HSE06 gives Tl3TaS4 (I-43m) a volume of 29.7 Å³ per atom. In experiments on it, the volume is 28.20 Å³/atom (diffraction).